First-principles data

At the DFT-r2SCAN level, FeNiGaAl (Pmmm) shows an optical dielectric constant (real part, 633 nm) of -5.2 and an absorptive part ε_2 of the complex permittivity for 633 nm light of 20.
According to DFT-r2SCAN, La2Bi2Ti3O12 (I4/mmm) has an atomic volume of 12.7 Å³ per atom.
At the MS2 level, rock-salt NbC shows a longitudinal sound speed of 8.83 km/s, a transverse sound speed c_T of 5.29 km/s and a Debye temperature of 775 K. As measured, it has a Debye temperature of 761 K (NaCl type, calorimetric).
At the r2SCAN with HSE06 band edges level, a missing Pd atom in half-Heusler YPdBi (F-43m) (at the defect's most favorable μ limit) shows a defect formation energy with E_F halfway between the VBM and CBM of 0.46 eV.
At the DFT-r2SCAN level, B2 TiRh (remark: has imaginary modes) shows a largest imaginary phonon frequency of -47 1/cm and a max. phonon frequency of 267 1/cm.
At the DFT-r2SCAN level, ZrFe3Co3Ga6 (P-1) shows a theoretical band gap of 0.00 eV.
At the r2SCAN+rVV10 with HSE06 band edges level, triclinic HfZrO4(001) [baddeleyite (001)] on an YScO3(110) substrate shows a band offset VBM(HfZrO4) − VBM(YScO3) of -0.0839 eV and a band offset CBM(HfZrO4) − CBM(YScO3) of -1.02 eV.
According to DFT-HSE06, TiNiAl6 (C2) (-1.6% strain applied along the [100] axis) has an electronic DOS in a window of about ±0.4 eV centered on the Fermi energy of 0.287 states/eV per atom, an elastic strain energy of 1.890 meV per atom and a σ (uniaxial, tension positive) of -2.645 GPa.
According to DFT-PBEsol, CeSF (P6_3/mmc) has a unit-cell edge length a of 4.051 Å, a c lattice constant of 7.553 Å, a mass per unit volume of 5.915 g/cc and a ⟨d_NN⟩ of 2.561 Å. Experiment gives CeSF (tetragonal PbFCl type, P4/nmm) a density of 5.67 g/cm³ (X-ray density).
At the r2SCAN+rVV10 level, ordered LaSbTe0.5S0.5 (P4mm) shows a La 5d electron count per atom (filled states) of 2.0, a La 4f electron count per atom (filled states) of 0.2, a centroid of the occupied La 4f PDOS (E_F = 0) of -1.68 eV, a Sb 5s electron count per atom (filled states) of 1.7, a centroid of the occupied Sb 5s PDOS (E_F = 0) of -9.09 eV and a Sb 5p electron count per atom (filled states) of 3.3.
According to DFT-PBEsol, Pt18Ge11As (Amm2) has an electronic DOS in a window of about ±0.4 eV centered on the Fermi energy of 0.392 states/eV per atom.
According to DFT-r2SCAN, HfPd3 (Pm-3m) has an EFG tensor eigenvalue V_zz for Hf of 0.00 ×10²¹ V/m², an EFG tensor eigenvalue V_zz for Pd of -9.01 ×10²¹ V/m², an EFG asymmetry parameter η at the Pd site of 0.00, an unsigned quadrupole coupling constant (QCC) of Pd of 144 MHz and a highest ν_NQR(Pd) of 43.1 MHz.
At the DFT (LDA) level, TiSiC2 (R3m) (biaxially strained by +2% in the (0001) plane, cell otherwise fixed) shows an elastic strain energy of 13.24 meV per atom and an average in-plane stress (σ_xx + σ_yy)/2 (tensile > 0) of 9.014 GPa.
According to r2SCAN+rVV10, LaTeCl (P4/nmm) has a lattice thermal conductivity along the a axis at 300 K from the Boltzmann transport equation with r2SCAN of 4.59 W m-1 K-1, a b-axis κ_l at T = 300 K obtained by solving the BTE with the r²SCAN functional of 4.59 W m-1 K-1, a c-axis phonon thermal conductivity κ_ph at T = 300 K (Boltzmann transport equation, r²SCAN meta-GGA) of 3.47 W m-1 K-1, a phonon MFP at 50% of cumulative κ_L at 300 K from the Boltzmann transport equation with r2SCAN of 13.2 nm, a Tr(κ_L)/3 of the isotopically pure material at 300 K (BTE, r2SCAN functional) of 4.30 W m-1 K-1 and a relative weight of four-phonon processes in the scattering of heat-conducting phonons at 300 K (r2SCAN Boltzmann transport) of 8.0 %.
At the DFT-HSE06 level, GeSe (P6_3mc) shows a theoretical min. direct gap of 2.82 eV, a mass per unit volume of 3.58 g/cc and an energy above the convex hull of competing phases of 83 meV per atom. As measured, GeSe (Pnma) has a smallest direct gap of 1.15 eV (single crystal, room-temperature absorption) and a density of 5.6 g/cm³.
According to vdW-DF3-opt1, ZrTiC (C2/m) has an atomic volume of 14.9 Å³ per atom.
At the BEEF-vdW level, YbAgGe (P-62m) shows a single-crystal elastic constant C33 of 78.9 GPa, a single-crystal elastic constant C44 of 44.1 GPa and a single-crystal elastic constant C66 of 25.4 GPa. Experiment gives YbAgGe (P-62m) a C33 of 39.7 GPa (hexagonal, single crystal, 4.2 K, zero field, ultrasonic phase comparison), a C44 of 34.4 GPa (ZrNiAl type, single crystal, 4.2 K, ultrasonic phase comparison) and a C66 of 25 GPa (single crystal, 4.2 K, zero magnetic field, ultrasonic phase comparison).
At the DFT-r2SCAN level, Mn4Co8ZnIn3 (Pm-3m) (-1% biaxial strain parallel to (110)) shows an electronic DOS in a window of about ±0.4 eV centered on the Fermi energy of 0.898 states/eV per atom, a spin polarisation of the electronic states near the Fermi level of -43.69 % and a largest on-site spin moment of 3.545 Bohr magnetons.
According to DFT-r2SCAN, Sn2Pb3S3Se2 (R-3m) (remark: doubtful: the gap is so narrow that the bands may be inverted) has a m_e* of 0.11 m₀.
At the MACE-MPA-0 (machine-learned potential) level, In4Al2P3Sb3 (P3m1) (-1.6% strain applied along the [11-20] axis) (remark: without LO-TO splitting) shows a maximum zone-center phonon frequency (no LO-TO splitting) of 400 1/cm.
At the DFT-r2SCAN level, the (100) face of ThRhSi3 (I4mm) (ThRhSi3 termination above ThRhSi3) shows a scalar surface stress ½ Tr f (positive if tensile) of 2.4 N/m.
According to HSE06 + SOC, p-type carriers in BaSi6ON8 (Imm2) has a S (600 K, doping 1e+18 cm⁻³) of 792 uV/K, a S (600 K, doping 1e+19 cm⁻³) of 594 uV/K, a S (600 K, doping 1e+20 cm⁻³) of 396 uV/K and a S (600 K, doping 1e+21 cm⁻³) of 204 uV/K.
According to DFT-HSE06, Ta2VO3(AsO4)3 (P-1) has a theoretical band gap with SOC of 3.47 eV.
According to DFT-r2SCAN, Ba11(CN2)2N6 (P4_2/mnm) has an E_hull of 29 meV per atom, a cohesive energy of 4.43 eV atom⁻¹ and a mass per unit volume of 5.12 g/cc.